Calculated properties

[DFT-PBEsol] Ni2GaS4 (space group Fd-3m): cell volume per atom = 16.1 Å³ per atom
[MACE-MPA-0 (machine-learned potential)] Sc₂Zr₂Se₃S₃ (space group Pm): ΔEf = -1.59 eV atom⁻¹
[r²SCAN+rVV10 with HSE06 band edges] fcc Cu(100)/tetragonal Sr₃Ti₂O₇(001) stack (remark: this method failed a lab check: a barrier's change between two metals on one substrate): n-type Schottky barrier height = 0.809 eV, p-type Schottky barrier height = 2.64 eV
[r²SCAN+rVV10] I4/mmm Ba2ZrO4(001) on P3121 Te(10-10): work of separation W_sep = 0.453 J/m^2, minimum distance across the interface d_min = 2.03 angstrom, interfacial dipole energy = -1.62 eV
[r²SCAN+rVV10 with HSE06 band edges] antimony sulfide (space group C2/m), Sn substitutional on Sb, site 4i at 0.25 0 0.68 (remark: further charges may be stable): charge-state transition level (+/-) referenced to the VBM = 0.51 eV, charge-state transition level (+/-) under the CBM = 1.25 eV
[BLYP] hexagonal niobium diboride: cell volume per atom = 9.6 Å³ per atom
[DFT (r2SCAN)] Y-Mg-Zr compound YMgZr (space group Pmmn): real part ε1 of the complex permittivity for 633 nm light = -9.2, Im(ε) at 633 nm = 24
[DFT (r2SCAN)] Zr-Cr-Al compound Zr₂CrAl₃ (space group P6₃/mmc): Al–Al nearest-neighbor distance = 2.63 angstrom, dNN(Cr–Al) = 2.66 angstrom, dNN(Zr–Al) = 3.04 angstrom
[DFT (r2SCAN)] Sc-Ti-Co-Ir compound ScTiCoIr (space group F4̄3m): magnetization M = 0.25 μB/atom
[r²SCAN shifted to the HSE06 gap] HgRu(SO₄)₂ (space group P1̄): refractive index at 589 nm at 12° to the c axis = 0.94, refractive index at 589 nm in a direction 42° from the a axis = 1.21, real part of the refractive index at 589 nm with the electric field 18° off the b axis = 1.77
[HSE06+SOC] Ba3P14 (space group P21/c), holes: Seebeck coefficient α for a doping density of 1e+18/cm³ at 600 K = 710 uV/K, Seebeck coefficient α for a doping density of 1e+19/cm³ at 600 K = 512 uV/K, Seebeck coefficient α for a doping density of 1e+20/cm³ at 600 K = 315 uV/K, Seebeck coefficient α for a doping density of 1e+21/cm³ at 600 K = 131 uV/K
[MACE-MPA-0 (machine-learned potential)] europium palladium silicide EuPd₂Si₂ (space group P4/nmm): min. optical phonon freq. at Γ (imag. as negative) = 62.32 cm^-1
[DFT (r2SCAN)] CuAu-ordered copper indium sulfide (remark: without LO-TO splitting): ω_max(Γ) = 306 cm^-1 [experimental value: CuInS2 (I-42d): highest zone-centre phonon = 328 cm⁻¹ (infrared spectroscopy)]
[r²SCAN+rVV10] C4H2N2NiO5S (space group P21): magnetization M = 0.00 μB/atom
[rVV10] NbSe2ICl (space group P-1), Br substituting for Cl, 1 in 6: calculated largest spacing between adjacent energy levels near the Fermi level = 0.812 eV, calculated HOMO-LUMO energy gap ΔEHL = 0.812 eV
[DFT (r2SCAN)] Y11Co4Zn9 (space group Cmmm): saturation magnetic polarisation Js = 0.034 T, spin polarization at the Fermi level = 6 %
[DFT (r2SCAN)] Ca2RuPt3Ge4 (space group P-4m2): total DOS at the Fermi energy calculated with SOC = 0.39 per eV per atom
[DFT (r2SCAN)] crystalline MoC in contact with amorphous ZrO₂ (remark: a learned potential made the glass; this method failed its lab check): Φm,eff = 4.038 eV
[DFT (r2SCAN)] palladium phosphide Pd₇P₃ (space group R3̄): C11 = 216 GPa, C12 = 157 GPa, C13 = 127 GPa, C33 = 215 GPa, C44 = 24.1 GPa, C14 = 8.3 GPa
[DFT (r2SCAN)] gallium aluminum nitride GaAl₂N₃ (space group Cm): highest longitudinal piezoelectric constant e = 1.17 C/m2, maximum longitudinal piezoelectric strain coefficient = 3.8 pC/N, largest piezoelectric shear constant d = 4.9 pC/N, hydrostatic piezoelectric strain coefficient (magnitude) = 0.4 pC/N, piezoelectric voltage constant g33 maximized over crystal orientation = 42.0 mV m/N, highest electromechanical coupling constant K² (thickness mode) = 3.9 %
[DFT (r2SCAN)] Cu-In compound Cu₄In (space group I4/m): real part ε1 of the complex permittivity for 633 nm light = -11, Im(ε) at 633 nm = 1.9
[GFN1-xTB (tight binding)] aluminum indium arsenide Al₃InAs₄ (space group P4̄3m): cell volume per atom = 22.6 Å³ per atom
[DFT (r2SCAN)] Y-V-Co compound YV₂Co₂ (space group I4/mmm): EFG tensor eigenvalue Vzz for Co = -3.88 ×10²¹ V/m², electric field gradient asymmetry η at the cobalt nucleus = 0.00, absolute value of the nuclear quadrupole coupling constant of cobalt = 39.4 MHz, highest-frequency Co NQR line = 8.45 MHz
[DFT (r2SCAN)] Nb-Fe-Ni compound Nb₂Fe₃Ni (space group R3̄m): Fe–Fe nearest-neighbor distance = 2.40 angstrom, dNN(Fe–Ni) = 2.43 angstrom, dNN(Nb–Ni) = 2.81 angstrom
[DFT (r2SCAN)] L12 HfPt₃ (space group Pm3̄m): ΔEf = -1.16 eV atom⁻¹ [experimental value: HfPt3 (P63/mmc): formation enthalpy = -513 kJ/mol (298 K)]
[DD-RSH-CAM] BaNbSbO₆ (space group P3̄1c), O-site vacancy (remark: further charges may be stable): charge-state transition level (2+/0) referenced to the VBM = 3.95 eV, charge-state transition level (2+/0) under the CBM = 1.99 eV
[r²SCAN+rVV10] zirconium diiodide (space group P1̄): zirconium 4d occupation number per atom = 3.0, Zr 4d-band center vs. VBM (occupied states) = -1.71 eV, iodine 5p occupation number per atom = 5.2, I 5p-band center vs. VBM (occupied states) = -3.12 eV
[r²SCAN+rVV10 with HSE06 band edges] cubic ZnS(110)/olivine-type Ca₂GeO₄(010): valence band offset of ZnS with respect to Ca₂GeO₄ = 1.80 eV, conduction band offset of ZnS with respect to Ca₂GeO₄ = -0.247 eV
[DFT (r2SCAN)] Pd-Cu-Zn compound Pd₆CuZn₃ (space group P2₁/m): ⟨q_Bader⟩(Pd) = -0.30 e, ⟨q_Bader⟩(Cu) = 0.23 e, ⟨q_Bader⟩(Zn) = 0.52 e
[DFT (r2SCAN)] MgWTe₃O₁₂ (space group P2): density = 5.63 g/cc
[hybrid DFT (HSE06)] palladium indium tin antimonide Pd₄In₂SnSb (space group Pm): ΔEf = -0.67 eV atom⁻¹
[DFT (r2SCAN)] CoSi contact to Si(111), with S segregated at the interface: interfacial energy γ = 1.34 J/m^2